Simulation summary

With r2SCAN+rVV10, we obtain for orthorhombic lithium aluminum hydride (Cmmm) a volume of 8.5 Å³/atom. Experiment gives LiAlH4 (P21/c) a volume of 11.47 Å³/atom (diffraction).

With r²SCAN, we obtain for orthorhombic BaSrSnO4 (Cmc21) a volume of 15.7 Å³/atom.

Calculations on hexagonal SrLiP (P63/mmc) with PET-OMAD-S (machine-learned potential) yield a volume of 21.5 Å³/atom.

With r2SCAN+rVV10, we obtain for cubic Cs2CuScI6 (Fm-3m) a volume of 37.9 Å³/atom.

Calculations on tetragonal CaPt2Ge2 (P4/nmm) with r²SCAN yield a volume of 18.8 Å³/atom.

Calculations on tetragonal AlGaP2 (P-4m2) (periodic 1/1 multilayer) with GFN1-xTB (tight binding) yield a volume of 21.9 Å³/atom.

With r²SCAN, we obtain for rhombohedral RbLiLu2O4 (R3m) a volume of 14.4 Å³/atom.

With r²SCAN, we obtain for tetragonal Hf2CN (P4/mmm) a volume of 12.0 Å³/atom.

With PET-OMAD-S (machine-learned potential), we obtain for NaCl-type scandium monosulfide (pressurized to 5 GPa) a volume of 16.3 Å³/atom. In the lab, ScS (Fm-3m) at ambient pressure shows a volume of 17.23 Å³/atom (diffraction).

Calculations on antiperovskite Ni3CdN with PET-OMat-S (machine-learned potential) yield a volume of 11.4 Å³/atom. Experimentally, Ni3CdN (Pm-3m) has a volume of 11.40 Å³/atom (diffraction).

Calculations on cubic boron nitride (F-43m) (-2.4% uniaxial deformation along [110]) with GGA-PBEsol yield a volume of 5.7 Å³/atom. Measurements on unstrained BN (F-43m) find a volume of 5.91 Å³/atom (diffraction).

With PET-OMat-S (machine-learned potential), we obtain for antifluorite potassium telluride (pressurized to 4.5 GPa) a volume of 37.6 Å³/atom. As measured, K2Te (Fm-3m) at ambient pressure has a volume of 45.15 Å³/atom (diffraction).

Calculations on orthorhombic NaLiI2 (Pmn21) with r²SCAN yield a volume of 36.8 Å³/atom.

With r2SCAN+rVV10, we obtain for Cs2TcBr6 (Fm-3m) a volume of 33.4 Å³/atom.

With r2SCAN+U, we obtain for Bi2NiGaO6 (P4mm) a volume of 12.4 Å³/atom.

Calculations on monoclinic PdSeS (P21) with vdW-DF3-opt2 yield a volume of 20.4 Å³/atom.

With GGA-PBE, we obtain for tetragonal PdAuZnGa (P4/nmm) a volume of 15.7 Å³/atom.

With r²SCAN, we obtain for hcp magnesium (+3% equibiaxial strain in (0001)) a volume of 23.5 Å³/atom. In the lab, unstrained Mg (P63/mmc) shows a volume of 23.79 Å³/atom (diffraction).

Calculations on rock salt tin antimonide with r²SCAN yield a volume of 28.8 Å³/atom. When it is measured, the volume is 28.79 Å³/atom (diffraction).

Calculations on C49 hafnium digermanide with r²SCAN yield a volume of 17.8 Å³/atom. As measured, it has a volume of 18.03 Å³/atom (diffraction).

Calculations on orthorhombic CeZn6Al3 (Cmmm) with r²SCAN yield a volume of 17.2 Å³/atom.

With r²SCAN, we obtain for hexagonal Na6CaSeS3 (P63mc) a volume of 24.7 Å³/atom.

Calculations on triclinic LaLuF6 (P1) with r²SCAN yield a volume of 12.4 Å³/atom.

With GGA-PBEsol, we obtain for trigonal Sn5Ge7Si4 (P3m1) a volume of 25.5 Å³/atom.